Calculated properties

Cu1 Nd1 O8 W2 (space group P-1)
functional: DFT (r2SCAN)
electron effective mass m*: 1.60 m₀

Cs1 Pu1 Se3 Tl1 (space group P2$_{1}$/m)
functional: r2SCAN+rVV10
⟨V$_{Bader}$⟩(Cs): 38.1 Å3
⟨V$_{Bader}$⟩(Tl): 32.1 Å3
⟨V$_{Bader}$⟩(Pu): 20.6 Å3
⟨V$_{Bader}$⟩(Se): 35.5 Å3

tetragonal ThOS(001)/hexagonal CdS(10-10) junction
functional: r2SCAN+rVV10
work of separation: 0.60 J m⁻²
shortest distance across the interface: 2.67 Å
potential step due to the interface dipole: -0.09 eV

NdCuIn (space group P-62m)
functional: DFT (r2SCAN)
5d-projected electron count per Nd site in the occupied bands: 2.3
occupied Nd 5d band center relative to the Fermi level: -1.97 eV
3d-projected electron count per Cu site in the occupied bands: 9.7
occupied Cu 3d band center relative to the Fermi level: -3.16 eV
5s-projected electron count per In site in the occupied bands: 1.2
occupied In 5s band center relative to the Fermi level: -5.68 eV

As6 Ca5 Ge2 (space group Pbam)
functional: DFT (r2SCAN)
N(E$_{F}$): 0.033 per eV per atom

C$_{8}$H$_{8}$Cl$_{2}$CoN$_{4}$ (space group I4$_{1}$22)
functional: r2SCAN+rVV10 and HSE06
ion-clamped dielectric constant: 2.89
ionic part of the relative permittivity: 0.85
optical refractive index: 1.70
optical birefringence: 0.018
below-bandgap Fresnel reflectance: 0.067
electronic polarisability: 24.1 Å³ per formula unit

Hf4 Ni3 Rh1 (space group Pmm2)
functional: DFT (r2SCAN)
calculated E$_{gap}$: 0.00 eV

luzonite Ga$_{0.75}$Al$_{0.25}$As
functional: DD-r2SCANH with spin-orbit coupling
minimum direct energy gap less the fundamental gap with the dielectric-dependent hybrid DD-r²SCANH: 0.00 eV

gamma-CaSO$_{4}$ (space group P6$_{2}$22)
functional: DFT (r2SCAN)
remark: without LO-TO splitting
highest-frequency Γ mode without LO–TO splitting: 1173 cm⁻¹
measured: CaSO4 (Cmcm): highest zone-centre phonon = 1160 cm⁻¹ (Raman)

Ba6La2Co4O15 (space group Cc)
functional: r2SCAN+U
⟨V$_{Bader}$⟩(Ba): 23.4 Å3
⟨V$_{Bader}$⟩(La): 17.5 Å3
⟨V$_{Bader}$⟩(Co): 9.5 Å3
⟨V$_{Bader}$⟩(O): 14.5 Å3

La1 Pt4 Tl1 (space group P6$_{3}$mc)
functional: DFT (r2SCAN)
calculated E$_{gap}$: 0.00 eV

C$_{7}$H$_{8}$O$_{2}$S (space group P-1)
functional: r2SCAN+rVV10 shifted to the HSE06 gap
index of refraction at 589 nm for light polarized almost perpendicular to the ac-plane: 1.58
refractive index at 589 nm for light polarized at 3° to a: 1.93
principal index of refraction at λ = 589 nm with vibration direction 24° from c: 2.13

H3 K1 Rb2 (space group Immm)
functional: r2SCAN+rVV10
heat capacity per unit mass at constant volume and 298 K: 0.534 kJ/(kg K)

Ho1 Sn1 Ti3 (space group Pmma)
functional: DFT (r2SCAN)
volume per atom: 21.2 A^3/atom

Bi2ScIrO8 (space group Cmmm)
functional: DFT (r2SCAN)
d$_{NN}$(Ir–O): 1.91 Å
d$_{NN}$(Sc–O): 2.09 Å
d$_{NN}$(Bi–O): 2.15 Å

Bi1 O3 Y1 (space group R3c)
functional: r2SCAN shifted to the HSE06 gap with spin–orbit coupling
long-wavelength refractive index: 2.21
ion-clamped dielectric constant: 4.90
index of refraction n for 589 nm light: 2.30
static electronic birefringence: 0.036
birefringence at a wavelength of 589 nm: 0.049
Abbe number: 18

ScCu9In2 (space group R-3m)
functional: DFT (r2SCAN)
ε″ (interband, 0.5 eV): 145
ε″ (interband, 0.75 eV): 69
ε″ (interband, 1 eV): 46
ε″ (interband, 1.25 eV): 28
ε″ (interband, 1.5 eV): 20
ε″ (interband, 2 eV): 19

Rh5 Sb5 Ta4 (space group I-4), (110)-oriented surface, outermost layer Rh, subsurface TaSb, from the bulk band edges
functional: hybrid DFT (HSE06)
CBM depth below vacuum: 3.35 eV

Fe1 O8 S2 (space group C2/m), (001)-oriented surface, outermost layer O, subsurface S
functional: r2SCAN+rVV10
remark: The electron affinity lies outside the usual range, so it may be wrong
vertical relaxation of surface oxygen (negative towards the centre of the slab): -0.04 Å

Sb6S4Se2Te3 (space group Cm), sheet, 1 layer
functional: r2SCAN+D3(BJ)
cleavage energy: 0.30 J m⁻²

Ca6Co(CN2)2N3 (space group P21212), at 600 K
functional: DFT (r2SCAN)
cubic-to-harmonic force ratio in percent at classical thermal displacements: 25
percent of lattice heat conduction due to interband phonon tunneling: 40

Cs1 Sb1 Se4 (space group P-1), start: r²SCAN
functional: G₀W₀@r2SCAN
smallest direct quasiparticle gap from G0W0 on top of r2SCAN: 2.27 eV
G₀W₀/r²SCAN gap difference E$_{g}$(direct) − E$_{g}$(fundamental): 0.23 eV

Br1 Ca1 N1 Sr1 (space group P6$_{3}$mc)
functional: PET-MAD-S 1.6 (machine-learned potential)
remark: without LO-TO splitting
highest-frequency Γ mode without LO–TO splitting: 467 cm⁻¹

In1 Sc2 Se4 (space group Cmcm)
functional: DFT (r2SCAN)
scandium electric field gradient (V$_{zz}$): -0.73 ×10²¹ V/m²
η of the EFG at Sc: 0.02
Sc NQCC (absolute value): 3.90 MHz
highest Sc NQR frequency: 0.836 MHz
indium electric field gradient (V$_{zz}$): 12.8 ×10²¹ V/m²
η of the EFG at In: 0.08

Cd1 Eu1 H6 Ru1 (space group F-43m)
functional: DFT (r2SCAN)
electron DOS mass m$_{de}$: 0.82 m₀
effective density of states in the conduction band at 300 K: 1.9e+19 cm^-3
E(next same-spin CB) − E(lowest CB): 1.08 eV
energy of the opposite-spin conduction band minimum above the CBM: 0.15 eV
hole density-of-states effective mass: 50 m₀
effective DOS N$_{v}$ (T = 300 K): 8.8e+21 cm^-3

NpGa3 (space group Pm-3m)
functional: DFT (r2SCAN)
DOS at E$_{F}$ with SOC: 0.54 per eV per atom

Zn2GeSiN4 (space group P21)
functional: DD-RSH-CAM with spin-orbit coupling
calculated minimum direct energy gap less the fundamental gap with the dielectric-dependent range-separated hybrid DD-RSH-CAM: 0.00 eV

Al1 Cu4 Ga1 Sc1 Ti1 (space group P4/mmm)
functional: DFT (r2SCAN)
enthalpy of formation: -0.37 eV per atom

Ca(SCN)2·2H2O (space group Pnma)
functional: r2SCAN and r2SCAN+rVV10
highest infrared-active longitudinal optical mode frequency: 3524 cm⁻¹

C2 Cl4 N3 P1 (space group Cmcm), -0.5% biaxial strain in the (001) plane
functional: HSE06+D3
largest P–ligand distance in the first coordination shell: 1.608 Å

P1 Si1 Zn1 (space group C2/m), at 300 K
functional: DFT (r2SCAN)
lattice thermal conductivity (k$_{L}$): 14 W/m-K
lattice thermal conductivity without isotope scattering: 14 W/m-K
lattice thermal conductivity including grain-boundary scattering (100 nm grains): 9.3 W/m-K
phonon thermal diffusivity: 7.4 mm²/s
heat capacity at constant volume (C$_{v}$): 1.87 MJ/(m³ K)
heat-capacity-weighted relative anharmonic linewidth (% of phonon frequency): 1.2

Cr3 Fe1 (space group Cmmm)
functional: DFT (r2SCAN)
N(E$_{F}$): 0.28 per eV per atom